* C3H3BrO2 (Cmc2_1), 1 GPa: HSE06+D3 a 6.174 angstrom, unit cell dimension b 10.47 angstrom, c-axis lattice parameter 6.360 angstrom, density 2.438 g/cm³, nearest-neighbor distance averaged over all atoms 1.206 angstrom, shortest H–X distance (X in the first shell) 1.011 angstrom; vs experimental value: C3H3BrO2 (Cmc21): a = 6.503, b = 10.85, c = 6.429 Å (291 K, diffraction, on the paper's own axes)
* Ga5Ir2 (C2/c): DFT (r2SCAN) a 13.12 angstrom, unit cell dimension b 4.779 angstrom, c-axis lattice parameter 7.463 angstrom, density 10.73 g/cm³, nearest-neighbor distance averaged over all atoms 2.510 angstrom, β angle of the conventional unit cell 104.1 degrees
* Al4Co3Ir (P4/mmm): DFT (r2SCAN) a 2.878 angstrom, c-axis lattice parameter 11.43 angstrom, density 8.362 g/cm³, nearest-neighbor distance averaged over all atoms 2.474 angstrom
* Hf3Ge2 (P4/mbm), substitutional Co impurity at the Hf site (6-fold site), 16.7% Co-doped: DFT (r2SCAN) a 7.060 angstrom, c-axis lattice parameter 3.571 angstrom, doped-site bond distance d_avg, averaged over the 6 nearest neighbours 2.582 angstrom, ΔV/V (per-atom volumes) -5.073 %
* Al4Co (I4/m): DFT (r2SCAN) a 6.048 angstrom, c-axis lattice parameter 3.769 angstrom, density 4.020 g/cm³, nearest-neighbor distance averaged over all atoms 2.637 angstrom
* K2Po (Fm-3m): DFT (r2SCAN) a 8.361 angstrom
* SnCs3Sb3 (Cm): DFT (r2SCAN) a 19.12 angstrom, unit cell dimension b 4.423 angstrom, c-axis lattice parameter 7.590 angstrom, density 4.607 g/cm³, nearest-neighbor distance averaged over all atoms 3.332 angstrom, average distance from Sb to its 2 nearest neighbors 2.902 angstrom
* C2H8IN (C2/m): HSE06+D3 a 10.79 angstrom, unit cell dimension b 9.825 angstrom, c-axis lattice parameter 5.458 angstrom, density 2.108 g/cm³, nearest-neighbor distance averaged over all atoms 1.192 angstrom, β angle of the conventional unit cell 109.6 degrees
* monoclinic silver(I) carbonate, substitutional Sn impurity at the Ag site, on 1 of 12 sublattice sites: DFT (PBEsol) a 3.168 angstrom, unit cell dimension b 9.781 angstrom, c-axis lattice parameter 4.878 angstrom, doped-site bond distance d_avg, averaged over the 3 nearest neighbours 2.260 angstrom, ΔV/V (per-atom volumes) 1.355 %
* Te2SeSO8 (Cm), uniaxial strain ε = +1% along [010]: DFT (r2SCAN) a 13.02 angstrom, unit cell dimension b 6.727 angstrom, c-axis lattice parameter 4.423 angstrom, density 4.462 g/cm³, nearest-neighbor distance averaged over all atoms 1.718 angstrom, shortest O–X distance (X in the first shell) 1.519 angstrom
* 2H-SnS2 (P-3m1), -3% uniaxial strain along [1-100]: r2SCAN+D3(BJ) a 3.584 angstrom, c-axis lattice parameter 5.991 angstrom, density 4.470 g/cm³, nearest-neighbor distance averaged over all atoms 2.531 angstrom, shortest S–X distance (X in the first shell) 2.531 angstrom, longest S–neighbour distance in the first coordination sphere 2.572 angstrom; vs experimental value: unstrained SnS2 (P-3m1): density 4.5 g/cm³ (288 to 298 K); unstrained SnS2 (hexagonal, P-3m1): a = 3.65, c = 5.88 Å
* C4H6N6O3 (C2/c): HSE06+D3 a 12.76 angstrom, unit cell dimension b 8.730 angstrom, c-axis lattice parameter 7.101 angstrom, density 1.683 g/cm³, nearest-neighbor distance averaged over all atoms 1.144 angstrom, β angle of the conventional unit cell 111.8 degrees; vs experimental value: a = 12.844, b = 8.919, c = 6.988 Å (100 K, X-ray diffraction, on the paper's own axes)
* C8H6N2O2S4 (P-1), 6 GPa: HSE06+D3 a 4.418 angstrom, unit cell dimension b 5.352 angstrom, c-axis lattice parameter 9.388 angstrom, density 2.210 g/cm³, nearest-neighbor distance averaged over all atoms 1.288 angstrom, shortest N–X distance (X in the first shell) 1.360 angstrom; vs experimental value: C8H6N2O2S4 (P-1): a = 4.733, b = 5.627, c = 10.879 Å (single crystal, 298 K, single-crystal X-ray diffraction, on the paper's own axes)
* tetragonal yttrium orthoniobate, -1% isotropic strain within the (001) plane: DFT (r2SCAN) a 5.147 angstrom, c-axis lattice parameter 11.05 angstrom, density 5.576 g/cm³, nearest-neighbor distance averaged over all atoms 1.944 angstrom, shortest O–X distance (X in the first shell) 1.870 angstrom, longest O–neighbour distance in the first coordination sphere 1.870 angstrom; vs experimental value: unstrained YNbO4 (fergusonite, tetragonal, I41/a): density 5.7 g/cm³ (natural mineral); unstrained YNbO4 (scheelite, I41/a): a = 5.16, c = 10.91 Å
* RhCr (Pmma): DFT (PBEsol) a 4.141 angstrom, unit cell dimension b 2.627 angstrom, c-axis lattice parameter 4.552 angstrom, density 10.39 g/cm³, nearest-neighbor distance averaged over all atoms 2.546 angstrom
* Cu2CoRuTi4 (P4mm): DFT (r2SCAN) a 3.087 angstrom, c-axis lattice parameter 11.91 angstrom